According to r2SCAN meta-GGA, Mn6HfSi6 [P6/mmm] has a volume of 12.9 Å³ per atom.
According to r2SCAN meta-GGA, ordered Hf0.5Ti0.5Ir2Zn [I-4m2] ((001) biaxial strain, ε = -1.6%) has a volume of 14.8 Å³ per atom.
At the r²SCAN+rVV10 level, BeZnS2 [R3m] shows a volume of 16.8 Å³ per atom.
At the MACE-MPA-0 (machine-learned potential) level, Ni2Ru3Mo [Amm2] ([100] axis strained uniaxially by -1%) shows a volume of 13.3 Å³ per atom.
According to r2SCAN meta-GGA, CsLiTiO3 [Cmcm] has a volume of 16.9 Å³ per atom.
According to r²SCAN+U, RbPuTiBr6 [C2/c] has a volume of 38.5 Å³ per atom.
At the HSEsol level, YAg3Se3 [R-3] shows a volume of 22.9 Å³ per atom.
According to r2SCAN meta-GGA, CaSiN2 [Cmce] has a volume of 12.6 Å³ per atom. Experimentally, CaSiN2 (Pbca) has a volume of 12.11 Å³/atom (150 K, diffraction).
At the r2SCAN meta-GGA level, CsBiCl6 [R-3m] shows a volume of 34.7 Å³ per atom.
According to DFT (PBEsol), Co3NiCu2 [P4mm] (+1% biaxial strain in the (001) plane) has a volume of 10.8 Å³ per atom.
At the PET-OMat-S (machine-learned potential) level, Cr2Co2SiGe [P-6m2] (1 + 1 superlattice) shows a volume of 11.8 Å³ per atom.
According to r2SCAN meta-GGA, Y3PSb2 [I4/mmm] has a volume of 27.6 Å³ per atom.
According to B1WC, ordered Mg0.25Zn0.75Se0.5Te0.5 [Cmm2] has a volume of 25.9 Å³ per atom.
At the r2SCAN meta-GGA level, B3 BeS ((001) biaxial strain, ε = +3%) shows a volume of 15.0 Å³ per atom.
At the r2SCAN meta-GGA level, a random alloy of Pd0.75Ir0.25Si [Pnma] shows a volume of 14.6 Å³ per atom.
According to HSEsol, Ba2Sb2Te5 [P2_12_12_1] (NM calculation) has a volume of 35.4 Å³ per atom.
At the DFT-LDA level, Ag2PdSn [P4/mmm] shows a volume of 16.6 Å³ per atom.
At the r2SCAN meta-GGA level, Rh4TaHf5 [P4/mmm] shows a volume of 17.7 Å³ per atom.
At the r2SCAN meta-GGA level, filled β-cristobalite-type TaCsN2 shows a volume of 21.9 Å³ per atom.
According to LAK, bixbyite-type Tl2O3 has a volume of 15.5 Å³ per atom. When it is measured, the volume is 14.61 Å³/atom (diffraction).
According to r2SCAN meta-GGA, Ga3Ni3Ge2 [R-3m] has a volume of 14.2 Å³ per atom.
At the r²SCAN+rVV10 level, C12H22CoN4O6 [P-1] shows a volume of 8.3 Å³ per atom. In experiments on C12H22CoN4O6 (P-1), the volume is 8.88 Å³/atom (100 K, diffraction).
At the r2SCAN meta-GGA level, Be6Pd4CoFe [P4/mmm] shows a volume of 10.4 Å³ per atom.
At the GFN1-xTB (tight binding) level, Pb6ZnSTe6 [R3m] shows a volume of 28.2 Å³ per atom.
According to MS1, YScPdCu [F-43m] has a volume of 19.4 Å³ per atom.
According to r²SCAN+D4, Sb8Se3 [R-3m] has a volume of 29.4 Å³ per atom.
At the r2SCAN meta-GGA level, MoVAs4 [Cm] shows a volume of 16.6 Å³ per atom.
At the DFT (PBEsol) level, Cu5Mo [P-62m] shows a volume of 12.1 Å³ per atom.
According to r2SCAN meta-GGA, TiRh4Zn3 [I4/mmm] has a volume of 13.5 Å³ per atom.
According to r2SCAN meta-GGA, Pd4Ca2Si3 [Cmce] has a volume of 17.0 Å³ per atom.
At the MACE-MPA-0 (machine-learned potential) level, Ni2HfLa [Amm2] shows a volume of 19.5 Å³ per atom.
According to r2SCAN meta-GGA, SnGa3Zn4Sr2 [P-4m2] has a volume of 21.2 Å³ per atom.